Computed values

Crystal & Space group & Case & Theory & Result & experiment \\
\hline
L21 YCu$_{2}$In & - & - & DFT-PBEsol & lowest optical phonon frequency at Γ (imaginary shown as negative) 107.6 cm-1; directionally averaged linear coefficient of thermal expansion (CTE) at 300 K 15.88 ×10⁻⁶ K⁻¹; heat-capacity-weighted average of the mode Grüneisen parameters at 300 K 2.007; heat capacity at constant pressure (300 K) 100.28 J/(mol K); entropy S at T = 298.15 K 160.36 J/(mol K) & - \\
tetragonal CeSbN & P4/nmm & - & r2SCAN, harmonic & first phonon band gap edge ratio from r2SCAN (upper/lower, 1 when there is no gap) 1.18; zero-point energy E$_{ZP}$ from r2SCAN phonons 37.8 meV/atom; lattice vibrational entropy (r2SCAN, T = 298 K) 97.5 J/(mol K) & - \\
ScAl2 & P6/mmm & - & r2SCAN, harmonic, at constant volume & harmonic vibrational heat capacity at 298 K calculated with r2SCAN 66.3 J/(mol K) & - \\
AlB2-type NbB2 & P6/mmm & at 2 GPa & PET-OMAD-S (machine-learned potential) & lowest optical phonon frequency at Γ (imaginary shown as negative) 406.7 cm-1; directionally averaged linear coefficient of thermal expansion (CTE) at 300 K 8.585 ×10⁻⁶ K⁻¹; CTE perpendicular to c at 300 K -2.704 ×10⁻⁶ K⁻¹; c-axis coefficient of thermal expansion (CTE) at 300 K 31.16 ×10⁻⁶ K⁻¹; heat-capacity-weighted average of the mode Grüneisen parameters at 300 K 2.160; heat capacity at constant pressure (300 K) 50.43 J/(mol K) & NbB2 (P6/mmm) at ambient pressure: linear thermal expansion coefficient = 8 10⁻⁶/K, linear thermal expansion coefficient = 5.51 10⁻⁶/K (polycrystal, in the basal plane, 298 to 1023 K, high-temperature X-ray diffraction), linear thermal expansion coefficient = 9.21 10⁻⁶/K (polycrystal, along c, 298 to 1023 K, high-temperature X-ray diffraction), heat capacity = 49.41 J/(mol K) (298.16 K) \\
tetragonal Al$_{3}$NAs$_{2}$ & I$\bar{4}$m2 & - & DFT-PBEsol & lowest optical phonon frequency at Γ (imaginary shown as negative) 78.59 cm-1; directionally averaged linear coefficient of thermal expansion (CTE) at 300 K 4.786 ×10⁻⁶ K⁻¹; heat-capacity-weighted average of the mode Grüneisen parameters at 300 K 0.680; heat capacity at constant pressure (300 K) 125.76 J/(mol K); entropy S at T = 298.15 K 139.56 J/(mol K) & - \\
CsK3AuSb & Cmcm & element: Cs & a learned potential, harmonic, on a structure that the potential relaxed and DFT didn't & ω$_{upper}$/ω$_{lower}$ of the lowest phonon gap (MLIP, 1 if none) 1; vibrational zero-point energy calculated with a machine learning force field 14.1 meV/atom; harmonic lattice entropy at 298 K from ML force field phonons 323.4 J/(mol K); Cs phonon band center (MLIP) 50 cm-1; rms displacement of Cs along one axis at 298 K from a machine-learned potential 0.190 angstrom & - \\
trigonal SrGaSnH & P3m1 & element: Sr & PBEsol, harmonic, at constant volume & PBEsol harmonic phonon heat capacity C$_{V}$ at 298 K 79.6 J/(mol K) & - \\
monoclinic ordered CdTe$_{0.75}$Se$_{0.25}$ & Cm & - & DFT-PBEsol & directionally averaged linear coefficient of thermal expansion (CTE) at 300 K 3.513 ×10⁻⁶ K⁻¹; heat-capacity-weighted average of the mode Grüneisen parameters at 300 K 0.370; heat capacity at constant pressure (300 K) 48.64 J/(mol K); entropy S at T = 298.15 K 93.84 J/(mol K) & - \\
monoclinic CaCN$_{2}$ & C2/m & - & PET-OMAD-S (machine-learned potential) & directionally averaged linear coefficient of thermal expansion (CTE) at 300 K 8.883 ×10⁻⁶ K⁻¹; heat-capacity-weighted average of the mode Grüneisen parameters at 300 K 0.880; heat capacity at constant pressure (300 K) 69.32 J/(mol K); entropy S at T = 298.15 K 72.52 J/(mol K) & CaCN2 (F5_1, R-3m): standard entropy = 81.6 J/(mol K) (298 K); CaCN2 (R-3m): heat capacity = 83.24 J/(mol K) (298.15 K) \\
orthorhombic ZrSeO$_{3}$F$_{2}$ & Pnma & - & a learned potential, harmonic, on a structure that the potential relaxed and DFT didn't & harmonic lattice entropy at 298 K from ML force field phonons 147.7 J/(mol K) & - \\
L12 TiPt3 & Pm-3m & - & PBEsol, quasi-harmonic to first order, at constant pressure, with the electrons' part, if any & constant-pressure heat capacity at 300 K calculated with PBEsol 98.4 J/(mol K) & - \\
Heusler HfPd2Al & Fm-3m & at 4 GPa & PET-OMAD-S (machine-learned potential) & lowest optical phonon frequency at Γ (imaginary shown as negative) 92.31 cm-1; directionally averaged linear coefficient of thermal expansion (CTE) at 300 K 11.47 ×10⁻⁶ K⁻¹; heat-capacity-weighted average of the mode Grüneisen parameters at 300 K 2.406; heat capacity at constant pressure (300 K) 97.40 J/(mol K); entropy S at T = 298.15 K 157.72 J/(mol K) & HfPd2Al (cubic Heusler, Fm-3m) at ambient pressure: linear thermal expansion coefficient = 14 10⁻⁶/K (293 to 723 K, high-temperature powder x-ray diffraction) \\
orthorhombic PaUCo$_{2}$ & P222$_{1}$ & - & PBEsol, harmonic, at constant volume & PBEsol harmonic phonon heat capacity C$_{V}$ at 298 K 95.6 J/(mol K) & - \\
Cd3ZnS4 & P-4m2 & - & PET-OMAD-S (machine-learned potential) & lowest optical phonon frequency at Γ (imaginary shown as negative) 45.88 cm-1; directionally averaged linear coefficient of thermal expansion (CTE) at 300 K 4.993 ×10⁻⁶ K⁻¹; heat-capacity-weighted average of the mode Grüneisen parameters at 300 K 0.581; heat capacity at constant pressure (300 K) 184.72 J/(mol K); entropy S at T = 298.15 K 277.68 J/(mol K) & - \\
cubic ZrIrBi & F$\bar{4}$3m & - & PBEsol, quasi-harmonic to first order, at constant pressure & constant-pressure heat capacity at 300 K calculated with PBEsol 72.6 J/(mol K) & - \\
hexagonal K$_{6}$HgSe$_{4}$ & P6$_{3}$mc & - & r2SCAN+rVV10, harmonic, at constant volume & harmonic vibrational heat capacity at 298 K calculated with r2SCAN 267 J/(mol K) & - \\
rhombohedral ordered Ga$_{0.25}$Al$_{0.75}$As & R3m & - & DFT-PBEsol & lowest optical phonon frequency at Γ (imaginary shown as negative) 54.02 cm-1; directionally averaged linear coefficient of thermal expansion (CTE) at 300 K 4.635 ×10⁻⁶ K⁻¹; heat-capacity-weighted average of the mode Grüneisen parameters at 300 K 0.612; heat capacity at constant pressure (300 K) 44.86 J/(mol K); entropy S at T = 298.15 K 57.58 J/(mol K) & - \\
rhombohedral Li$_{2}$IrPd & R$\bar{3}$m & - & a learned potential, harmonic, on a structure that the potential relaxed and DFT didn't & ω$_{upper}$/ω$_{lower}$ of the lowest phonon gap (MLIP, 1 if none) 1; vibrational zero-point energy calculated with a machine learning force field 46.6 meV/atom; harmonic lattice entropy at 298 K from ML force field phonons 106.4 J/(mol K) & - \\
rhombohedral Sr$_{2}$NI & R$\bar{3}$m & - & PET-OMAD-S (machine-learned potential) & lowest optical phonon frequency at Γ (imaginary shown as negative) 61.19 cm-1; directionally averaged linear coefficient of thermal expansion (CTE) at 300 K 14.44 ×10⁻⁶ K⁻¹; CTE perpendicular to c at 300 K 21.37 ×10⁻⁶ K⁻¹; c-axis coefficient of thermal expansion (CTE) at 300 K 0.597 ×10⁻⁶ K⁻¹; heat-capacity-weighted average of the mode Grüneisen parameters at 300 K 1.258; heat capacity at constant pressure (300 K) 95.88 J/(mol K) & - \\
trigonal CuNiO$_{2}$ & P3$_{1}$21 & - & a learned potential, harmonic, on a structure that the potential relaxed and DFT didn't & ω$_{upper}$/ω$_{lower}$ of the lowest phonon gap (MLIP, 1 if none) 1.03; vibrational zero-point energy calculated with a machine learning force field 60.1 meV/atom; harmonic lattice entropy at 298 K from ML force field phonons 77.6 J/(mol K) & - \\
TaHfC2 & P4/mmm & - & DFT-PBEsol & entropy S at T = 298.15 K 79.12 J/(mol K) & - \\
orthorhombic RbAc$_{2}$CuTeSe$_{3}$ & Cmcm & element: Cu & PBEsol, harmonic, at constant volume & PBEsol harmonic phonon heat capacity C$_{V}$ at 298 K 195.2 J/(mol K) & - \\
monoclinic Sr$_{2}$Sb$_{2}$O$_{2}$S$_{3}$ & C2 & - & a learned potential, harmonic, on a structure that the potential relaxed and DFT didn't & ω$_{upper}$/ω$_{lower}$ of the lowest phonon gap (MLIP, 1 if none) 1.02; vibrational zero-point energy calculated with a machine learning force field 39.7 meV/atom; harmonic lattice entropy at 298 K from ML force field phonons 282.6 J/(mol K) & - \\
orthorhombic LiAgB$_{2}$S$_{5}$ & C222$_{1}$ & element: Li & PBEsol, harmonic & edge ratio ν$_{high}$/ν$_{low}$ of the lowest-frequency vibrational band gap calculated with PBEsol (1 if no gap opens) 1.09; ZPE (PBEsol) 59.4 meV/atom; phonon entropy at 298 K calculated with the PBEsol functional 243.9 J/(mol K); PBEsol harmonic phonon heat capacity C$_{V}$ at 298 K 178.2 J/(mol K); PBEsol lithium phonon band center 243 cm-1; PBEsol rms displacement of Li along one axis at 298 K 0.190 angstrom & - \\
tetragonal Rb$_{2}$HgO$_{2}$ & I4/mmm & - & PET-OMAD-S (machine-learned potential) & entropy S at T = 298.15 K 200.20 J/(mol K) & - \\
tetragonal Li$_{2}$RhP$_{2}$ & P4/mbm & - & PBEsol, harmonic, at constant volume & PBEsol harmonic phonon heat capacity C$_{V}$ at 298 K 105.5 J/(mol K) & - \\
monoclinic Cu$_{3}$AlIn$_{2}$O$_{6}$ & C2/m & - & PET-OMAD-S (machine-learned potential) & directionally averaged linear coefficient of thermal expansion (CTE) at 300 K 6.783 ×10⁻⁶ K⁻¹; heat-capacity-weighted average of the mode Grüneisen parameters at 300 K 1.083; heat capacity at constant pressure (300 K) 235.2 J/(mol K); entropy S at T = 298.15 K 256.0 J/(mol K) & - \\
trigonal NiCuAl & P3m1 & - & DFT-PBEsol & entropy S at T = 298.15 K 88.77 J/(mol K) & - \\
cubic Ga$_{3}$BP$_{4}$ & P$\bar{4}$3m & - & PET-OMAD-S (machine-learned potential) & directionally averaged linear coefficient of thermal expansion (CTE) at 300 K 4.204 ×10⁻⁶ K⁻¹; heat-capacity-weighted average of the mode Grüneisen parameters at 300 K 0.619; heat capacity at constant pressure (300 K) 166.24 J/(mol K); entropy S at T = 298.15 K 186.32 J/(mol K) & - \\
cubic CaAuPb & F$\bar{4}$3m & - & r2SCAN, harmonic & first phonon band gap edge ratio from r2SCAN (upper/lower, 1 when there is no gap) 1.87; zero-point energy E$_{ZP}$ from r2SCAN phonons 18.5 meV/atom; lattice vibrational entropy (r2SCAN, T = 298 K) 141.6 J/(mol K) & - \\
pyrite-type FeTe$_{2}$ & Pa$\bar{3}$ & - & PET-OMAD-S (machine-learned potential) & lowest optical phonon frequency at Γ (imaginary shown as negative) 94.32 cm-1; directionally averaged linear coefficient of thermal expansion (CTE) at 300 K 7.994 ×10⁻⁶ K⁻¹; heat-capacity-weighted average of the mode Grüneisen parameters at 300 K 1.340; heat capacity at constant pressure (300 K) 71.01 J/(mol K); entropy S at T = 298.15 K 96.57 J/(mol K) & FeTe2 (Pnnm): standard entropy = 23.95 cal/(mol K) (298 K); FeTe2 (ε, Pnnm): heat capacity = 17.621 cal/(mol K) (298 K) \\
L12 Ni$_{3}$Sn & Pm$\bar{3}$m & - & DFT-PBEsol & lowest optical phonon frequency at Γ (imaginary shown as negative) 146.3 cm-1; directionally averaged linear coefficient of thermal expansion (CTE) at 300 K 11.73 ×10⁻⁶ K⁻¹; heat-capacity-weighted average of the mode Grüneisen parameters at 300 K 2.103; heat capacity at constant pressure (300 K) 97.08 J/(mol K); entropy S at T = 298.15 K 124.36 J/(mol K) & Ni3Sn (P63/mmc): heat capacity = 23.84 cal/(mol K) (300 K); Ni3Sn (β'): standard entropy = 131.4 J/(mol K) (298 K) \\